When TiCuAuZn (F-43m) is calculated with DFT-r2SCAN, the CIE L* is 70, the a* value is 7, the b* coordinate in CIELAB colour space is 2 and the chroma C* is 7.

When Mg2GeO4 (Fd-3m) (-2% biaxial strain in the (001) plane) is calculated with PET-OMat-S (machine-learned potential), the average volume per atom is 10.1 Å³ per atom. Experimentally, unstrained Mg2GeO4 (Fd-3m) has a volume of 10.01 Å³/atom (diffraction).

We ran r2SCAN+U on RbNb3VCl11 (Pnma) and found that its Vzz(Rb) is -1.15 ×10²¹ V/m², its EFG asymmetry parameter η at the Rb site is 0.51, its absolute value of eQV_zz/h at the rubidium nucleus is 3.73 MHz, its highest ν_NQR(Rb) is 1.94 MHz, its Vzz(V) is 0.63 ×10²¹ V/m² and its EFG asymmetry parameter η at the V site is 0.26.

We ran r2SCAN+rVV10 with HSE06 band edges on Dy substituting for Cd (Dy_Cd) in Cd3BeTe4 (I-42m) (2a position with (x, y, z) = (0, 0, 0)) (remark: further charges may be stable; 4f levels left out) and found that its E(+/-) - E_VBM is 1.97 eV and its E_CBM - E(+/-) is 0.09 eV.

We ran HSE06 + SOC on electrons in SrGa2Te4 (I422) and found that its 900 K Seebeck coefficient when doped to 1e+18 carriers per cubic centimeter is -387 μV/K, its 900 K Seebeck coefficient when doped to 1e+19 carriers per cubic centimeter is -249 μV/K and its 900 K Seebeck coefficient when doped to 1e+20 carriers per cubic centimeter is -93 μV/K.

We ran r2SCAN+rVV10 on Sn substituting for Bi (Sn_Bi) in K2ScBiTe4 (P2/m) (1 of 4 replaced) and found that its substitution energy is 0.42 eV.

When Zr5SnSb3 (P63/mcm) is calculated with DFT-r2SCAN, the R(450 nm) is 45 %, the R(550 nm) is 49 %, the R(633 nm) is 53 % and the R(650 nm) is 53 %.

When Cu2ZrO5 (P21/m) is calculated with DFT-r2SCAN, the ΔEf is -1.60 eV/atom.

When n-type conduction in HT-TiPtGe is calculated with HSE06 + SOC, the 600 K Seebeck coefficient when doped to 1e+18 carriers per cubic centimeter is 5 μV/K, the 600 K Seebeck coefficient when doped to 1e+19 carriers per cubic centimeter is 2 μV/K, the 600 K Seebeck coefficient when doped to 1e+20 carriers per cubic centimeter is -23 μV/K and the 600 K Seebeck coefficient when doped to 1e+21 carriers per cubic centimeter is -55 μV/K.

We ran DFT-PBEsol on TlK2InCl4 (P2/m) and found that its lowest optical-branch frequency at the BZ center (negative for an imaginary mode) is 32.53 cm^-1, its average electronic part of the relative permittivity is 3.357 and its static refractive index n(0) averaged over directions is 1.832.

We ran Boltzmann equation in r2SCAN on Sm3IrO7 (P212121) (temperature: 300) and found that its mean phonon Γ/ω (r2SCAN, 300 K) is 2.8 % and its wave-like tunneling fraction of the lattice thermal conductivity at 300 K from the Boltzmann transport equation with r2SCAN is 24.84 %.

We ran DFT-PBEsol on α-Fe2O3 and found that its orientation-averaged shear modulus G is 75.3 GPa, its isotropic Young's modulus is 198 GPa, its Poisson's ratio (polycrystalline average) is 0.311, its stiffness matrix element C11 is 284 GPa, its stiffness matrix element C12 is 129 GPa and its stiffness matrix element C13 is 117 GPa. In experiments on Fe2O3 (R-3c), the shear modulus is 91 GPa (hematite, 298 K, isotropic average), the Young's modulus is 275 GPa (hematite), the Poisson's ratio is 0.308 (hematite, polycrystal, 298 K, ultrasonic interferometry) and the C11 is 355.9 GPa (single crystal, 298 K, ultrasonic).

When ordered Mg0.5Cd0.5O (I-42d) is calculated with DFT-r2SCAN, the band gap Eg neglecting spin-orbit coupling (r2SCAN) is 1.67 eV.

We ran r2SCAN+rVV10 and r2SCAN on NbS2Br2 (C2/m) and found that its frequency of the most intense Raman mode is 595 cm^-1, its area percentage of the strongest Raman peak is 37, its scattering efficiency of the strongest Raman line is 1000 ×10⁻⁹ per cm per sr, its spectrally integrated Raman efficiency (all bands) is 2800 ×10⁻⁹ per cm per sr and its average ion-clamped dielectric constant is 5.45.

We ran r2SCAN+rVV10 on Sn2P2Se6 (Pc) and found that its average volume per atom is 26.2 Å³ per atom. In experiments on Sn2P2Se6 (P21/c), the volume is 25.23 Å³/atom (diffraction).

When Ti5Au (C2/m) is calculated with DFT-r2SCAN, the ΔEf is -0.14 eV/atom.